{"compound": "In1 S2 Ti1", "space_group": "R-3m", "method": "PBEsol", "bulk resistivity at room temperature [micro-ohm cm]": 41.5}
{"compound": "cinnabar-type HgTe", "experiment": "HgTe (zincblende, F-43m): band gap 0.0 eV (298 K, zero-gap, direct)", "method": "HSE06", "theoretical minimum vertical gap between the valence and conduction bands [eV]": 1.19}
{"compound": "Mo1 Ti1", "space_group": "Pm-3m", "method": "PBEsol", "ρ_calc [g/cm³]": 7.814, "nearest-neighbor distance averaged over all atoms [angstrom]": 2.708, "cell parameter a [angstrom]": 3.127, "average distance from the Mo site to its 8 nearest neighbors [angstrom]": 2.708}
{"compound": "Na3 O4 P1", "space_group": "I-42m", "system": "non-spin-polarized", "experiment": "Na3 O4 P1 (P-421c): formation enthalpy -1917.4 kJ/mol (298 K)", "method": "r²SCAN", "formation energy per atom [eV per atom]": -2.32}
{"compound": "Bi3 Mg1 Pt2", "space_group": "R3m", "method": "r²SCAN", "magnetic moment per atom [μB per atom]": 0.00}
{"compound": "NaCa2Cu3Sb3", "space_group": "P-6m2", "method": "PBEsol", "phonon-limited resistivity along the most conductive direction at 300 K [micro-ohm cm]": 14.78, "electrical resistivity anisotropy ratio (max/min)": 16.03, "phonon contribution to the electrical resistivity at 77 K (Ziman formula) [micro-ohm cm]": 4.10, "temperature coefficient of resistivity (TCR) due to electron-phonon scattering at 300 K [% per K]": 0.351, "τ_Drude(300 K) [fs]": 21.0, "ħω_p (PBEsol) [eV]": 3.29}
{"compound": "Ag1 Cu1 Se1", "space_group": "P212121", "experiment": "Ag1 Cu1 Se1 (Pmmn): volume 17.57 Å³/atom (diffraction)", "method": "r²SCAN", "atomic volume [Å3/atom]": 17.8}
{"compound": "Ca2 Hf1 Se4", "space_group": "I-42d", "method": "r²SCAN", "formation energy per atom [eV per atom]": -1.78}
{"compound": "Bi2O3", "space_group": "R-3c", "method": "r²SCAN+D4", "magnetic moment per atom [μB per atom]": 0.00}
{"compound": "Rh2 Ru4 Sb3 Ti3", "space_group": "P-3m1", "method": "r²SCAN", "atomic volume [Å3/atom]": 15.7}
{"compound": "Eu2AlSiO6", "space_group": "Fm-3m", "method": "r²SCAN", "atomic volume [Å3/atom]": 10.1}
{"compound": "C9 Cd2 Ta9", "space_group": "I4/mmm", "method": "r²SCAN", "magnetic moment per atom [μB per atom]": 0.00}
{"compound": "Mo3 Np2 Si4", "space_group": "P21/c", "method": "r²SCAN", "formation energy per atom [eV per atom]": -0.56}
{"compound": "Cl1 Lu1 O3 Ti1", "space_group": "C2/m", "method": "optB86b-vdW", "ρ_calc [g/cm³]": 5.88, "E_hull (compound itself excluded from the hull) [meV per atom]": -9}
{"compound": "As1 O5 V1", "space_group": "Pmn21", "system": "ultrathin sheet, 1L nanosheet", "method": "MACE-MPA-0+D3(BJ) (machine-learned potential)", "cleavage energy [J/m^2]": 0.21}
{"compound": "B2 P1 Sb1", "space_group": "R3m", "system": "uniaxially strained by -3% along [0001]", "method": "MACE-MPA-0 (machine-learned potential)", "atomic volume [Å3/atom]": 15.0}
{"compound": "AgP2BiSe6", "space_group": "R-3", "experiment": "volume 25.30 Å³/atom (293 K, diffraction)", "method": "PET-MAD-S 1.6+D3(BJ) (machine-learned potential)", "atomic volume [Å3/atom]": 25.6}
{"compound": "TaFeCoGe", "space_group": "F-43m", "method": "r²SCAN", "largest local moment [μB]": 1.19, "μ_0M_s [T]": 0.45, "absolute DOS spin polarization at E_F [%]": 100, "energy of the lowest non-ferromagnetic order relative to the ferromagnetic state [meV per magnetic atom]": 45.3}
{"compound": "Hf1 O8 Sn3", "space_group": "R-3", "method": "r²SCAN", "theoretical minimum direct band gap [eV]": 2.438}
{"compound": "Cd5 Cl2 Te4", "space_group": "P42/nmc", "method": "r²SCAN+rVV10", "ρ_calc [g/cm³]": 5.44, "E_hull (compound itself excluded from the hull) [meV per atom]": 22, "cohesion energy [eV per atom]": 2.50}
{"compound": "InGaSe2", "space_group": "P3m1", "system": "sheet, 1 layer", "method": "LDA", "cleavage energy [J/m^2]": 0.16}
{"compound": "Ba1 Cd1 Te2", "space_group": "I4/mcm", "system": "temperature: 300, carriers: electrons, doping: 19", "method": "AMSET in r²SCAN with spin-orbit coupling", "AMSET thermopower at n = 10¹⁹ cm⁻³ and T = 300 K [μV K⁻¹]": -314}
{"compound": "Tl2HgGeSe4", "space_group": "I-42m", "method": "HSE06 with spin-orbit coupling", "E_g,dir − E_g (HSE06+SOC) [eV]": 0.00, "HSE06 band gap reduction due to spin-orbit coupling [eV]": 0.22}
{"compound": "Bi2 S1 Te2", "space_group": "C2/m", "system": "temperature: 300", "method": "Boltzmann equation in PET-OMAD (on a structure that the potential relaxed and DFT didn't)", "thermal-conductivity-weighted median phonon mean free path at 300 K from the BTE with a machine-learning interatomic potential [nm]": 16.0}
{"compound": "FeCo2", "space_group": "Pnma", "method": "PBE", "ρ_calc [g/cm³]": 8.49, "E_hull (compound itself excluded from the hull) [meV per atom]": 49, "cohesion energy [eV per atom]": 4.98, "DOS at E_F [per eV per atom]": 1.08}
{"compound": "Co1 Mn1 O6 Sr1 Y1", "space_group": "P-1", "method": "r²SCAN+U", "ρ_calc [g/cm³]": 5.76, "E_hull (compound itself excluded from the hull) [meV per atom]": 39}
{"compound": "MoWS4", "space_group": "P-6m2", "method": "rev-vdW-DF2", "formation energy per atom [eV per atom]": -1.03}
{"compound": "beta′-CuZn", "system": "+1% isotropic strain within the (111) plane", "method": "PBEsol", "lowest zone-centre optic mode frequency (negative when imaginary) [cm-1]": 198.1}
{"compound": "Mg1 N7 Si4 Y1", "space_group": "P63", "method": "PBEsol", "atomic volume [Å3/atom]": 11.2}
{"compound": "PtZnSn", "space_group": "F-43m", "method": "r²SCAN", "formation energy per atom [eV per atom]": -0.49}
{"compound": "B2 RuAl", "space_group": "Pm-3m", "system": "-2% biaxial strain in the (001) plane", "method": "PBEsol", "density of states within about 0.2 eV of the Fermi energy [states/eV per atom]": 0.742, "Fermi-surface average of v_F [10⁵ m/s]": 5.813, "Drude plasma energy ħω_p averaged over directions [eV]": 8.019, "free-carrier plasma energy in the ab plane [eV]": 8.006, "intraband plasma energy for polarisation parallel to the c axis [eV]": 8.045, "(ρλ)_avg over directions [10⁻¹⁶ Ω m²]": 5.454}
{"compound": "FeAl4(PO4)5", "space_group": "P-1", "method": "r²SCAN+rVV10", "ρ_calc [g/cm³]": 2.57, "E_hull (compound itself excluded from the hull) [meV per atom]": 36, "cohesion energy [eV per atom]": 5.86}